As measured, AgInS2 (R-3m) has a volume of 19.76 Å³/atom (diffraction). AgInS$_{2}$ (R-3m, #166) was studied in r2SCAN+rVV10, where its volume equals 19.6 A^3/atom.
Experimentally, NbPd3 (I4/mmm) has a volume of 15.01 Å³/atom (diffraction). D022 NbPd$_{3}$ was studied in r2SCAN meta-GGA, where its volume equals 15.3 A^3/atom.
Cs2TeI6 (Fm-3m) (at 1.5 GPa) was studied in DFT (PBEsol), where its volume equals 39.7 A^3/atom.
GaAlN$_{2}$ (P3m1, #156) was studied in RPBE, where its volume equals 11.4 A^3/atom.
Within r2SCAN+rVV10, ScRhP (Pnma, #62) is found to have a volume of 15.0 A^3/atom.
In experiments on BaTe (Fm-3m), the volume is 42.62 Å³/atom (diffraction). B1 BaTe was studied in optB88-vdW, where its volume equals 43.4 A^3/atom.
Within r2SCAN+rVV10, HfBe$_{2}$ (P6$_{3}$/mmc, #194) is found to have a volume of 13.0 A^3/atom.
YFe$_{3}$Co$_{2}$ (Cccm, #66) was studied in r2SCAN meta-GGA, where its volume equals 14.4 A^3/atom.